| Crystal | Symmetry | measured | Functional | Remark | Result |
|---|---|---|---|---|---|
| Ta2Ru4CdSn | P4/mmm | - | HSE | - | calculated min. direct gap 0.32 eV |
| MoO3Cl | P1 | - | r²SCAN+rVV10 | - | calculated min. direct gap 1.26 eV |
| monoclinic Na4CaSi2Te6 | C2 | - | HSE | - | calculated min. direct gap 2.73 eV; calculated Eg (with SOC) 2.49 eV; calculated SOC-corrected minimum direct gap 2.61 eV |
| double perovskite Sr2CaMoO6 | - | optical gap 2.7 eV (at room temperature, from the onset of optical absorption), band gap 2.7 eV (powder, diffuse reflectance) | HSE | - | calculated min. direct gap 3.83 eV; calculated Eg (with SOC) 3.78 eV |
| SrHgO2 | R-3m | - | HSE | - | calculated min. direct gap 4.20 eV |
| monoclinic KNaNb2O6 | Pm | - | HSE | - | calculated min. direct gap 3.75 eV; calculated Eg (with SOC) 3.35 eV |
| α-Fe2O3 | R-3c | smallest direct gap 2.58 eV (corundum, photoelectrochemical spectral response), density 5.25 g/cm³ (288 to 293 K) | HSE | - | calculated min. direct gap 3.44 eV; ρ 5.28 g/cm^3; E_compound − E_competing phases -114 meV atom⁻¹ |
| tetragonal YAgTe2 | P-421m | - | HSE | - | calculated min. direct gap 1.49 eV; calculated Eg (with SOC) 1.38 eV; calculated SOC-corrected minimum direct gap 1.41 eV |
| monoclinic BaNdInO4 | P21/c | - | HSE | 4f levels left out | calculated min. direct gap 4.25 eV |
| monoclinic K2UTe2Se | C2/m | - | HSE | - | calculated min. direct gap 2.00 eV |
| monoclinic Sm2MnTiO6 | P21/c | - | HSE | 4f levels left out | calculated min. direct gap 3.15 eV |
| orthorhombic TbScS3 | Pnma | - | HSE | 4f levels left out | calculated min. direct gap 2.91 eV |